DFT results

Compound & Space group & Case & Functional & Remark & Result & measured \\
\hline
Ti-Ta-Pd compound TiTaPd6 & P63/mmc & - & r2SCAN, harmonic & - & lowest optical phonon at Γ (negative if imaginary) by r2SCAN 56 cm⁻¹; highest phonon at Γ without the LO shift by r2SCAN 235 cm⁻¹; lowest phonon among the waves that double the cell (negative if imaginary) by r2SCAN 40 cm⁻¹; most imaginary phonon (negative, or 0 if there is none) by r2SCAN 0 cm⁻¹; top of the phonon spectrum by r2SCAN 236 cm⁻¹; mean phonon frequency by r2SCAN 147 cm⁻¹ & - \\
Sc4Pt2Sn & P63/mmc & 119Sn Mössbauer spectrum & r²SCAN & - & isomer shift against CaSnO3 or SnO2 (Sn) 1.99 mm/s; quadrupole splitting (Sn) -1.60 mm/s; field gradient Vzz (Sn) 19.3 ×10²¹ V/m²; field gradient's asymmetry (Sn) 0.00 & - \\
V-Re compound VRe8 & I4/mmm & - & PET-OMat-S (machine-learned potential) & - & energy of formation 0.16 eV/atom & - \\
calcium iron ruthenium germanide (CaFeRuGe2) & I-4m2 & - & HSE06 & without LO-TO splitting & top optical phonon 260 cm-1 & - \\
dysprosium erbium yttrium nitride (DyErY2N4) & P2/m & - & r²SCAN & - & energy of formation -2.00 eV/atom & - \\
Ra2CmSbO6 & Fm-3m & - & r²SCAN & - & energy of formation -2.77 eV/atom & - \\
C9H5F3MoO3 & P1 & - & r2SCAN+D3(BJ)-ATM & - & volume 11.8 Å³/atom & volume = 12.06 Å³/atom (123 K, diffraction) \\
BaCa8As2P4 & P1 & - & HSE06 & doubtful: it includes the strain energy of another functional's geometry & energy of mixing from BaCa8As6 and BaCa8P6 in the R-3 structure 1.645 meV/atom & - \\
lanthanum bismuth oxide (LaBiO3) & P21/c & - & r²SCAN & - & volume 17.1 Å³/atom & - \\
beryllium zinc telluride (BeZnTe2) & R3m & +4.5% biaxial (0001) strain at constant perpendicular cell length & DD-PBE0 & - & calculated band gap 2.30 eV & - \\
cesium manganese indium fluoride (CsMnInF6) & Imma & - & r2SCAN+U & - & net moment 0.00 μB/atom & - \\
La3SbTe2 & P-3m1 & - & r2SCAN+rVV10 & - & states at the Fermi level 0.52 per eV per atom & - \\
Y6PTe3S2 & C2/m & - & r2SCAN+rVV10 & - & colour CIELAB (L*) 66; colour CIELAB (a*) -1; colour CIELAB (b*) 17; colour CIELAB (C*) 17 & - \\
50.5Al2O3-29.7Lu2O3-19.8TiO2 glass (mol%) & - & - & r2SCAN+rVV10 & a learned potential made the glass & mean Born charge (Al) 2.81 e; mean Born charge (Lu) 3.57 e; mean Born charge (O) -2.08 e; mean Born charge (Ti) 4.27 e & - \\
BaIn2S2Se2 & Cccm & neutral Ba-on-In antisite defect, 28-atom supercell & optB88-vdW & doubtful & net spin moment of the cell 0.010 μB; largest spin moment on one atom 0.002 μB & - \\
La6Sn2ON & Fm-3m & - & r2SCAN+rVV10 & - & volume 25.9 Å³/atom & - \\